Calculated properties

Bi1 I1 Te1 in P6_3mc / HSE06+D3 / computed lowest direct bandgap 1.59 eV / mass density 7.20 g/cm^3; vs measured: Bi1 I1 Te1 (P-3m1): band gap 0.38 eV; Bi1 I1 Te1 (P3m1): density 6.91 g/cm³ (experimental density)
Li4 O5 W1 in P-1 / GGA-PBE / computed lowest direct bandgap 3.58 eV; vs measured: band gap 4.12 eV (powder, UV-Vis diffuse reflectance)
Li7SbS6 in R3 / HSE06 / computed lowest direct bandgap 1.81 eV
Sb2O3 in Pnma / HSE06 / computed lowest direct bandgap 4.43 eV / mass density 4.85 g/cm^3; vs measured: Sb2O3 (Pccn): optical gap 3.32 eV (taking the transition as direct, at an unstated temperature, by diffuse reflectance, on a powder); Sb2O3 (phase not stated): density 5.75 g/cm³ (powder)
BiSc(BO3)2 in R32 / HSE06 / computed lowest direct bandgap 5.14 eV / mass density 5.35 g/cm^3 / signed distance to the hull of all other phases (positive above) 54 meV per atom
Ge1 Li2 Te2 in P-3m1 / HSE06 / computed lowest direct bandgap 2.12 eV
Cs1 F3 Ga1 in Fm-3m / HSE06 / computed lowest direct bandgap 5.97 eV
InCl3 in C2/m / HSE06 / computed lowest direct bandgap 4.81 eV
Al1 O6 Sc3 in Pna2_1 / HSE06 / computed lowest direct bandgap 6.21 eV / mass density 3.71 g/cm^3 / signed distance to the hull of all other phases (positive above) 46 meV per atom
Ba1 Be1 I4 in P4/nbm / HSE06 / computed lowest direct bandgap 4.24 eV
Cu4 Te4 Ti1 in P-43m / HSE06 / computed lowest direct bandgap 1.70 eV / mass density 6.17 g/cm^3 / signed distance to the hull of all other phases (positive above) 10 meV per atom
Ba2 F6 Mg1 in P-3m1 / HSE06 / computed lowest direct bandgap 9.73 eV / mass density 5.27 g/cm^3 / signed distance to the hull of all other phases (positive above) 36 meV per atom